DFT results

formula; symmetry; system; method; remark; result; observed
amorphous Hf₀.₄₉Y₀.₃₃Si₀.₁₈Ox; -; -; r²SCAN; a learned potential made the glass; static dielectric constant 15.701; -
CaAu₂SnS₄; I222; -; r²SCAN+rVV10; -; "average Ca Bader charge 1.56 e; average Au Bader charge 0.08 e; average Sn Bader charge 1.54 e; average S Bader charge -0.82 e"; -
löllingite (FeAs₂); -; -; HSE; -; calculated direct gap E_g^dir 1.73 eV; -
CsCl; P6₃/mmc; -; GGA-PBEsol; -; low-frequency dielectric constant 6.1; CsCl (Pm-3m): static permittivity 7.2 (table mostly at 300 K)
KBOF₂; P2₁/c; Be at the B position, 4e site (0.08, 0.15, 0.18); HSE; -; "acceptor ionization energy (0/-) 2.15 eV; transition level ε(0/-) measured down from the CBM 5.96 eV"; -
Zn₂SiO₄-II; -; Fe at the Zn position, 1 in every 12 substituted; GGA-PBEsol; -; substitution energy 1.65 eV; -
Ag₃Ni(PO₄)₂; C2/m; -; r²SCAN+U; -; "average Ag Bader charge 0.85 e; average Ni Bader charge 1.46 e; average P Bader charge 3.85 e; average O Bader charge -1.46 e"; -
Cu₇Ag(010) slab; Cmmm; top layer 2 Cu, then Cu; r²SCAN; -; vacuum work function 4.42 eV; -
SrTeO₃; C2; -; r²SCAN shifted to the HSE06 gap; -; "static refractive index n(0) 1.85; ion-clamped dielectric constant 3.43; RI at 589 nm 1.89; long-wavelength birefringence 0.088; optical birefringence at 589 nm 0.097; Abbe number 30"; -
Cu₂C₅NH₄SCl; Pc; -; r²SCAN; -; "C11 40.8 GPa; C12 16.8 GPa; C13 18.4 GPa; C22 95.5 GPa; C23 19.7 GPa; C33 29.9 GPa"; -
MgPd₆Cu; P4/mmm; -; r²SCAN; -; "R(450 nm) 61 %; R(550 nm) 63 %; R(633 nm) 66 %; R(650 nm) 67 %"; -
SrZn₂(AsO₄)₂; P2₁/c; antisite Zn on the Sr sublattice; r²SCAN with HSE06 band edges; -; "E_ZPL (electron capture, initial charge +1) 3.78 eV; reorganization energy for electron capture by the q = +1 defect 1.24 eV; average phonon energy for electron capture in charge state +1 60 meV; lower limit of the Huang-Rhys parameter for electron capture at q = +1 20.5; classical barrier for nonradiative electron capture in the +1 charge state 1.31 eV; peak emission energy E_em for electron capture at charge +1 (if radiative) 2.54 eV"; -
CuNiS₄; C2/c; -; r²SCAN+rVV10; -; "K/μ 1.53; longitudinal acoustic velocity 4.25 km/s; transverse sound velocity 2.51 km/s; v_m 2.78 km/s; Debye temperature θ_D 317 K; minimal lattice thermal conductivity (k_min) 0.76 W/m·K"; -
CaInF₃; R3m; -; r²SCAN; -; "average Bader volume of Ca 12.1 Å³; average Bader volume of In 29.3 Å³; average Bader volume of F 15.5 Å³"; -
Ta₃C₄; Immm; -; DFT-LDA; doubtful: it includes the strain energy of another functional's geometry; ΔH_f 0.29 eV/atom; -
MoWS₂Se₂; Cm; -; HISS+SOC; -; calculated minimum direct band gap 1.788 eV; MoWS2Se2 (alloy, P63/mmc): optical gap 1.74 eV (nanostructure, UV-Vis absorbance)
In₇AlAs₈; Amm2; -; HSE; -; calculated minimum direct band gap 0.668 eV; -
CaSO4; I41/a; -; r²SCAN shifted to the HSE06 gap; -; "absorption threshold for vertical transitions at α = 1 μm⁻¹ 8.55 eV; calculated optical absorption onset relative to E_g 0.29 eV; absorption threshold for vertical transitions at α = 10 μm⁻¹ 8.73 eV; 589 nm absorption coefficient due to k-conserving transitions 0.00 per μm; ideal solar cell efficiency for a 0.5 μm thick absorber with direct absorption only 0.0 %"; -
Na₂TlNpBr₆; R3; -; r²SCAN+rVV10; -; net magnetization 0.14 T; -
CaPt2Zn5; Immm; -; r²SCAN; -; atomic volume 17.6 Å^3/atom; -
MnAg₃Au₆; P1̄; -; r²SCAN; -; "occupation n_3d per Mn atom 5.4; occupied Mn 3d band centre relative to E_F -3.61 eV; occupation n_4d per Ag atom 9.9; occupied Ag 4d band centre relative to E_F -4.64 eV; occupation n_5d per Au atom 9.8; occupied Au 5d band centre relative to E_F -4.45 eV"; -
CaFeO₂; P4/mmm; -; r²SCAN+rVV10; -; "average DOS within approximately ±0.2 eV of the Fermi level 0.293 states/eV per atom; avg. Fermi velocity v_F 3.854 10⁵ m/s; spin polarization around the Fermi energy -64.70 %; highest spin magnetic moment among all atomic sites 3.215 μB"; -
HfZr₄N₅(100) slab; I4/m; top layer ZrN, then ZrN and HfN; r²SCAN; -; tensile surface stress τ averaged over in-plane directions 1.8 N/m; -
Bi₂O₃(100) slab; Pbca; -; GGA-PBEsol; -; E_surf 0.19 J/m^2; -